First-principles data

1. TiSnO4 [Cmmm]: r2SCAN clamped-ion dielectric permittivity ε(∞) 5.24, lowest zone-center optical phonon frequency -104 cm^-1, highest zone-centre phonon wavenumber with the longitudinal-optical (LO) correction 805 cm^-1
2. LiBaH3 [Pm-3m]: HSE06 clamped-ion dielectric permittivity ε(∞) 4.46, real part of the refractive index 2.11, optical birefringence 0.000, sub-bandgap reflectance 0.128, electronic polarizability volume 8.18 Å³ per formula unit
3. SrIn2Se4 [Cccm]: HSE06 clamped-ion dielectric permittivity ε(∞) 6.01, real part of the refractive index 2.45, optical birefringence 0.354, sub-bandgap reflectance 0.177, electronic polarizability volume 30.3 Å³ per formula unit
4. Ag2Te2O7 [Imma]: HSE06 clamped-ion dielectric permittivity ε(∞) 4.93, real part of the refractive index 2.22, optical birefringence 0.216, sub-bandgap reflectance 0.144, electronic polarizability volume 19.2 Å³ per formula unit
5. AlBa2LaS5 [Cmc21]: HSE06 clamped-ion dielectric permittivity ε(∞) 4.73, real part of the refractive index 2.18, optical birefringence 0.085, sub-bandgap reflectance 0.137, electronic polarizability volume 32.4 Å³ per formula unit
6. MoS2 [P-6m2]: HSE06 clamped-ion dielectric permittivity ε(∞) 9.95, real part of the refractive index 3.15, optical birefringence 1.624, sub-bandgap reflectance 0.269, electronic polarizability volume 10.6 Å³ per formula unit [measured: MoS2 (2H, P63/mmc): electronic permittivity 15.2 (in the basal plane, infrared reflectivity); MoS2 (hexagonal, P63/mmc): refractive index 4.7 (at 589 nm, single value for anisotropic crystal); MoS2 (layered, uniaxial, P63/mmc): size of the birefringence 1.34 (at 1550 nm, optically negative, spectroscopic ellipsometry)]
7. BBaO4Sb [Pnma]: HSE06 clamped-ion dielectric permittivity ε(∞) 3.49, real part of the refractive index 1.87, optical birefringence 0.215, sub-bandgap reflectance 0.092, electronic polarizability volume 11.7 Å³ per formula unit
8. CdC2O2N2H6I2 [P-1]: r²SCAN and r²SCAN+rVV10 clamped-ion dielectric permittivity ε(∞) 3.16, lattice contribution to the permittivity ε_latt 2.97, real part of the refractive index 1.78, optical birefringence 0.124, sub-bandgap reflectance 0.078, electronic polarizability volume 22.5 Å³ per formula unit
9. CaFeO5Sb [C2/c]: HSE06, on the structure from r²SCAN+U clamped-ion dielectric permittivity ε(∞) 3.70
10. O3YZr [C2]: r2SCAN clamped-ion dielectric permittivity ε(∞) 6.65, lattice contribution to the permittivity ε_latt 16.6, real part of the refractive index 2.58, optical birefringence 0.142, sub-bandgap reflectance 0.195, electronic polarizability volume 10.8 Å³ per formula unit
11. PtSe [P42/m]: r2SCAN clamped-ion dielectric permittivity ε(∞) 18.3, lattice contribution to the permittivity ε_latt 1.83, real part of the refractive index 4.28, optical birefringence 0.103, sub-bandgap reflectance 0.386, electronic polarizability volume 8.08 Å³ per formula unit
12. Ba3WO6 [R-3]: HSE06 clamped-ion dielectric permittivity ε(∞) 3.63, real part of the refractive index 1.90, optical birefringence 0.040, sub-bandgap reflectance 0.097, electronic polarizability volume 20.6 Å³ per formula unit
13. CuO4PdZn [Imma]: r²SCAN and HSE06 clamped-ion dielectric permittivity ε(∞) 5.80, lattice contribution to the permittivity ε_latt 4.33, real part of the refractive index 2.41, optical birefringence 0.379, sub-bandgap reflectance 0.171, electronic polarizability volume 11.2 Å³ per formula unit
14. Ga2GeNa2S6 [Fdd2]: r2SCAN clamped-ion dielectric permittivity ε(∞) 4.27, lattice contribution to the permittivity ε_latt 4.08, real part of the refractive index 2.07, optical birefringence 0.123, sub-bandgap reflectance 0.121, electronic polarizability volume 32.5 Å³ per formula unit
15. Magnéli phase O7V4: HSE06 clamped-ion dielectric permittivity ε(∞) 6.64, real part of the refractive index 2.58, optical birefringence 0.354, sub-bandgap reflectance 0.194, electronic polarizability volume 17.4 Å³ per formula unit
16. In6O12Re [R-3]: HSE06 clamped-ion dielectric permittivity ε(∞) 4.77, real part of the refractive index 2.18, optical birefringence 0.065, sub-bandgap reflectance 0.138, electronic polarizability volume 31.1 Å³ per formula unit
17. Sr3ScIrO6 [R-3c]: r2SCAN clamped-ion dielectric permittivity ε(∞) 4.55, lattice contribution to the permittivity ε_latt 8.83, real part of the refractive index 2.13, optical birefringence 0.266, sub-bandgap reflectance 0.131, electronic polarizability volume 19.5 Å³ per formula unit
18. CaO8P2Si [C2/m]: r2SCAN clamped-ion dielectric permittivity ε(∞) 2.75, real part of the refractive index 1.66, optical birefringence 0.014, sub-bandgap reflectance 0.062, electronic polarizability volume 11.6 Å³ per formula unit, highest polar longitudinal optical phonon frequency 1269 cm^-1
19. CaS4Sr3 [Cmmm]: r²SCAN and r²SCAN+rVV10 clamped-ion dielectric permittivity ε(∞) 4.38, lattice contribution to the permittivity ε_latt 6.19, real part of the refractive index 2.09, optical birefringence 0.001, sub-bandgap reflectance 0.125, electronic polarizability volume 26.4 Å³ per formula unit
20. BaO7Si2Zn2 [Cmcm]: r2SCAN clamped-ion dielectric permittivity ε(∞) 2.88, lattice contribution to the permittivity ε_latt 6.07, real part of the refractive index 1.70, optical birefringence 0.047, sub-bandgap reflectance 0.067, electronic polarizability volume 15.5 Å³ per formula unit
21. HKO3Se [P-1]: HSE06 clamped-ion dielectric permittivity ε(∞) 2.64, real part of the refractive index 1.62, optical birefringence 0.068, sub-bandgap reflectance 0.056, electronic polarizability volume 7.20 Å³ per formula unit
22. CN6ScSi4Y [P63mc]: HSE06 clamped-ion dielectric permittivity ε(∞) 5.31, real part of the refractive index 2.31, optical birefringence 0.061, sub-bandgap reflectance 0.156, electronic polarizability volume 20.6 Å³ per formula unit
23. beta-MnS: r²SCAN and HSE06 clamped-ion dielectric permittivity ε(∞) 5.08, lattice contribution to the permittivity ε_latt 2.52, real part of the refractive index 2.25, optical birefringence 0.000, sub-bandgap reflectance 0.148, electronic polarizability volume 5.85 Å³ per formula unit [measured: MnS (alabandite, Fm-3m): refractive index 2.7 (at 671 nm); MnS (α, Fm-3m): electronic permittivity 6.2]
24. stannite Cu2GeHgS4 [I-42m]: r2SCAN clamped-ion dielectric permittivity ε(∞) 10.5, lattice contribution to the permittivity ε_latt 4.82, real part of the refractive index 3.25, optical birefringence 0.063, sub-bandgap reflectance 0.280, electronic polarizability volume 28.9 Å³ per formula unit